Computed values

crystal	symmetry	system	experiment	method	result
MgCo6GaC2	Fm-3m	-	-	r²SCAN	net magnetic moment μ 0.56 μ_B/atom
elpasolite Cs₂NaTbCl₆	-	electrons as charge carriers	-	r2SCAN + SOC	thermopower S with 1e+18 carriers/cm³ at 900 K -774 uV/K; thermopower S with 1e+19 carriers/cm³ at 900 K -576 uV/K; thermopower S with 1e+20 carriers/cm³ at 900 K -379 uV/K; thermopower S with 1e+21 carriers/cm³ at 900 K -188 uV/K
lead(II) iodide (PbI₂)	-	ultrathin sheet, strained -0.5% along both in-plane axes	-	rSCAN	theoretical Eg (direct) 3.230 eV
cubic KHgTlTe	F4̄3m, cubic	-	-	r2SCAN+rVV10	formation energy -0.56 eV/atom
B6O	R-3m	-	a = 5.385, c = 12.32 Å (rhombohedral, alpha-boron related, hexagonal setting, powder X-ray diffraction)	r2SCAN+D3	a-axis lattice constant 5.359 Å; unit cell dimension c 12.236 Å
Heusler Ru2HfSn	Fm-3m	-	-	vdW-DF3-opt2	a-axis lattice constant 6.401 Å
monoclinic barium dititanate (BaTi₂O₅)	C2, monoclinic	-	-	r²SCAN	self-trapping energy of the hole polaron 0.68 eV; self-trapped hole level depth 1.75 eV
monoclinic Cu₃GaF₈	C2, monoclinic	-	-	HSE06	theoretical spin-resolved band gap (one channel) 4.62 eV
tetragonal LiRu₂B₂	P4/mbm, tetragonal	-	-	r²SCAN	interband part of Im ε(ω) at a photon energy of 3 eV 16; interband part of Im ε(ω) at a photon energy of 5 eV 9.8
cubic TiCoRhZn	F4̄3m, cubic	-	-	r²SCAN	Curie-Weiss temperature θCW -126 K
monoclinic KLi₂VSi₄O₁₂	C2, monoclinic	-	-	r²SCAN	formation energy -2.83 eV/atom
tetragonal MnGa₂	P4/mmm, tetragonal	-	-	r²SCAN	density 6.71 g/cm^3; formation energy with respect to competing phases 25 meV/atom; atomization energy per atom 3.13 eV/atom; density of states at the Fermi energy 0.38 per eV per atom